First-principles data

crystal; space group; system; functional; result; lab value
W2S3Se; Cm; -; r²SCAN+D3(BJ); "a-axis length 12.73 Å; cell parameter along the b axis 3.203 Å; c-axis length 5.543 Å; density 8.062 g/cm³; average nearest-neighbor distance ⟨d_NN⟩ 2.424 Å; β (conventional cell) 98.22 °"; -
Ba3GeO5; P-43m, no. 215; -; r2SCAN; "a-axis length 5.570 Å; density 5.427 g/cm³; average nearest-neighbor distance ⟨d_NN⟩ 2.188 Å; avg. NN distance (O) 1.968 Å"; Ba3GeO5 (tetragonal): density 5.79 g/cm³
ZnAlSbTe; R3m; +1% uniaxial strain along [1-100]; r2SCAN; "a-axis length 4.378 Å; c-axis length 21.24 Å; density 4.861 g/cm³; average nearest-neighbor distance ⟨d_NN⟩ 2.640 Å; smallest first-neighbour distance of antimony 2.616 Å; longest Sb bond length in the first coordination shell 2.666 Å"; -
HfSi3C4; Amm2, no. 38; Pm configuration; HSE06; "a-axis length 3.183 Å; cell parameter along the b axis 6.454 Å; c-axis length 9.072 Å; density 5.538 g/cm³; average nearest-neighbor distance ⟨d_NN⟩ 1.916 Å"; -
Na2La4Ta2S11O; P1; at 3 GPa; r2SCAN; "a-axis length 6.361 Å; cell parameter along the b axis 7.156 Å; c-axis length 9.488 Å; density 5.122 g/cm³; average nearest-neighbor distance ⟨d_NN⟩ 2.463 Å; smallest first-neighbour distance of lanthanum 2.503 Å"; -
rhombohedral lanthanum orthoferrite; -; -; r2SCAN; "a-axis length 5.611 Å; c-axis length 13.44 Å; density 6.600 g/cm³; average nearest-neighbor distance ⟨d_NN⟩ 2.088 Å; mean La–neighbor distance (9 nearest neighbors) 2.662 Å"; LaFeO3 (orthorhombic perovskite, Pbnm, Pnma): density 6.705 g/cm³ (powder, XRD Rietveld refinement)
Mg-Ni-Pt-Pd compound Mg6NiPtPd4; I4/mmm, no. 139; uniaxial [001] strain of -1.6%; r2SCAN; "a-axis length 4.287 Å; c-axis length 19.96 Å; density 7.470 g/cm³; average nearest-neighbor distance ⟨d_NN⟩ 2.703 Å; smallest first-neighbour distance of platinum 2.683 Å; longest Pt bond length in the first coordination shell 3.031 Å"; -
ordered Hg0.25Mg0.75Se0.75Te0.25; P3m1, no. 156; under biaxial strain of -2.4% in the (11-20) plane; HSE06; "a-axis length 4.300 Å; c-axis length 13.65 Å; density 4.731 g/cm³; average nearest-neighbor distance ⟨d_NN⟩ 2.605 Å; smallest first-neighbour distance of mercury 2.658 Å; longest Hg bond length in the first coordination shell 2.758 Å"; -
GaAl5P5As; Cm, no. 8; external pressure of 3 GPa; r2SCAN; "a-axis length 16.77 Å; cell parameter along the b axis 3.856 Å; c-axis length 7.712 Å; density 2.972 g/cm³; average nearest-neighbor distance ⟨d_NN⟩ 2.350 Å; smallest first-neighbour distance of aluminum 2.342 Å"; -
Mg2CaBN3; P63/mmc; -1.5% biaxial strain in the (0001) plane; r2SCAN; "a-axis length 3.784 Å; c-axis length 15.77 Å; density 2.404 g/cm³; average nearest-neighbor distance ⟨d_NN⟩ 1.758 Å; smallest first-neighbour distance of magnesium 2.029 Å; longest Mg bond length in the first coordination shell 2.257 Å"; -
Co-Cu compound CoCu2; P-3m1, no. 164; under biaxial strain of -1.5% in the (0001) plane; PBEsol; "a-axis length 2.441 Å; c-axis length 6.268 Å; density 9.553 g/cm³; average nearest-neighbor distance ⟨d_NN⟩ 2.441 Å; smallest first-neighbour distance of copper 2.441 Å; longest Cu bond length in the first coordination shell 2.539 Å"; -
Tm-In compound Tm2In; P6_3/mmc, no. 194; -; PBEsol; "a-axis length 5.299 Å; c-axis length 6.746 Å; density 9.166 g/cm³; average nearest-neighbor distance ⟨d_NN⟩ 3.164 Å; smallest first-neighbour distance of indium 3.059 Å; longest In bond length in the first coordination shell 3.493 Å"; a = 5.274, c = 6.621 Å (powder)
C10H10O4S2; P-1, no. 2; -; HSE06+D3; "a-axis length 5.528 Å; cell parameter along the b axis 6.822 Å; c-axis length 7.549 Å; density 1.645 g/cm³; average nearest-neighbor distance ⟨d_NN⟩ 1.172 Å; smallest first-neighbour distance of hydrogen 1.011 Å"; a = 5.563, b = 6.931, c = 7.617 Å (single crystal, 296 K, single-crystal X-ray diffraction, on the paper's own axes)
CePdSb; P63/mmc; -; PBEsol; "a-axis length 4.555 Å; c-axis length 7.778 Å; density 8.752 g/cm³; average nearest-neighbor distance ⟨d_NN⟩ 2.843 Å"; -
Sb4Se3; R-3m, no. 166; -; rVV10; "a-axis length 4.226 Å; c-axis length 40.26 Å; density 5.791 g/cm³; average nearest-neighbor distance ⟨d_NN⟩ 2.917 Å; smallest first-neighbour distance of antimony 2.877 Å; longest Sb bond length in the first coordination shell 3.065 Å"; -
Y-Cu compound YCu; Pm-3m, no. 221; -; r2SCAN; "a-axis length 3.464 Å; density 6.091 g/cm³; average nearest-neighbor distance ⟨d_NN⟩ 3.000 Å; mean Y–neighbor distance (8 nearest neighbors) 3.000 Å"; a = 3.477 Å (CsCl type)
Ta-Nb compound Ta5Nb4; I4/mmm, no. 139; uniaxial [001] strain of -3%; r2SCAN; "a-axis length 10.03 Å; c-axis length 3.206 Å; density 13.15 g/cm³; average nearest-neighbor distance ⟨d_NN⟩ 2.844 Å; smallest first-neighbour distance of niobium 2.829 Å; longest Nb bond length in the first coordination shell 2.869 Å"; -
AgZn2BO4; I222, no. 23; -; r2SCAN; "a-axis length 4.761 Å; cell parameter along the b axis 4.762 Å; c-axis length 7.362 Å; density 6.237 g/cm³; average nearest-neighbor distance ⟨d_NN⟩ 1.722 Å; mean B–neighbor distance (4 nearest neighbors) 1.488 Å"; -
Y2C2Se; P-1, no. 2; -; PBEsol; "a-axis length 3.961 Å; cell parameter along the b axis 6.776 Å; c-axis length 7.013 Å"; -
α-silver gallate; R-3m, no. 166; substitutional Al on the Ag site (Al_Ag), 1/7 substitution; r2SCAN; "a-axis length 2.983 Å; c-axis length 18.58 Å; average distance from the dopant site to its 2 nearest neighbors 1.900 Å; atomic volume change ΔΩ/Ω_0 -0.299 %"; -
ordered Sn0.375Si0.125Ge0.5; Cm, no. 8; uniaxial [001] strain of +1.5%; r2SCAN; "a-axis length 14.10 Å; cell parameter along the b axis 4.201 Å; c-axis length 7.457 Å; density 5.147 g/cm³; average nearest-neighbor distance ⟨d_NN⟩ 2.539 Å; smallest first-neighbour distance of germanium 2.473 Å"; -
SrCu2BiF8 (strontium copper bismuth fluoride); P-1, no. 2; -; r2SCAN; "a-axis length 4.049 Å; cell parameter along the b axis 5.394 Å; c-axis length 8.037 Å; density 5.562 g/cm³; average nearest-neighbor distance ⟨d_NN⟩ 2.057 Å"; -
Hf4Zr3N7; C2/m; -; r2SCAN; "a-axis length 5.569 Å; cell parameter along the b axis 3.215 Å; c-axis length 18.55 Å"; -
Pd-Au-In compound PdAuIn2; P-3m1, no. 164; under biaxial strain of +1.5% in the (0001) plane; r2SCAN; "a-axis length 4.293 Å; c-axis length 5.430 Å; density 10.21 g/cm³; average nearest-neighbor distance ⟨d_NN⟩ 2.748 Å; smallest first-neighbour distance of indium 2.780 Å; longest In bond length in the first coordination shell 2.875 Å"; -
CdPbSeTe; P3m1, no. 156; external pressure of 3 GPa; r²SCAN+D3(BJ); "a-axis length 4.234 Å; c-axis length 15.84 Å; density 7.108 g/cm³; average nearest-neighbor distance ⟨d_NN⟩ 2.771 Å; smallest first-neighbour distance of lead 2.794 Å; longest Pb bond length in the first coordination shell 2.991 Å"; -
SnNb2O6; C2/c; -; HSE06+D3; "a-axis length 16.960 Å; cell parameter along the b axis 4.841 Å; c-axis length 5.519 Å; unit cell parameter beta 91.01 °"; SnNb2O6 (C2/c): a = 17.12 Å (film, 20 nm, X-ray diffraction, on the paper's own axes)
ScPt2Ag; I4/mmm; -; r2SCAN; "a-axis length 4.116 Å; c-axis length 7.780 Å"; -
yellow-phase cesium tin triiodide; -; -; r2SCAN; "a-axis length 10.611 Å; cell parameter along the b axis 4.774 Å; c-axis length 17.947 Å"; a = 10.35, b = 4.763, c = 17.684 Å (300 K, X-ray diffraction, on the paper's own axes)
RbCuZrS3 (rubidium copper zirconium sulfide); Cmcm, no. 63; -; vdW-DF3-opt2; "a-axis length 3.744 Å; cell parameter along the b axis 14.487 Å; c-axis length 9.766 Å"; a = 3.76 Å (single crystal, 293 K, single-crystal X-ray diffraction, on the paper's own axes)
FePdP; P4/nmm; -; r2SCAN; "a-axis length 3.603 Å; c-axis length 5.868 Å; density 8.423 g/cm³; average nearest-neighbor distance ⟨d_NN⟩ 2.248 Å"; -
Mg6Hf2ZrIn3; C2/m; at 2 GPa; r2SCAN; "a-axis length 10.79 Å; cell parameter along the b axis 6.078 Å; c-axis length 7.537 Å; density 6.306 g/cm³; average nearest-neighbor distance ⟨d_NN⟩ 3.037 Å; smallest first-neighbour distance of hafnium 3.034 Å"; -
Au4H4SeS3; Cm, no. 8; under biaxial strain of -0.8% in the (100) plane; r²SCAN+D3(BJ); "a-axis length 12.02 Å; cell parameter along the b axis 6.967 Å; c-axis length 6.156 Å; density 7.221 g/cm³; average nearest-neighbor distance ⟨d_NN⟩ 1.695 Å; smallest first-neighbour distance of gold 2.306 Å"; -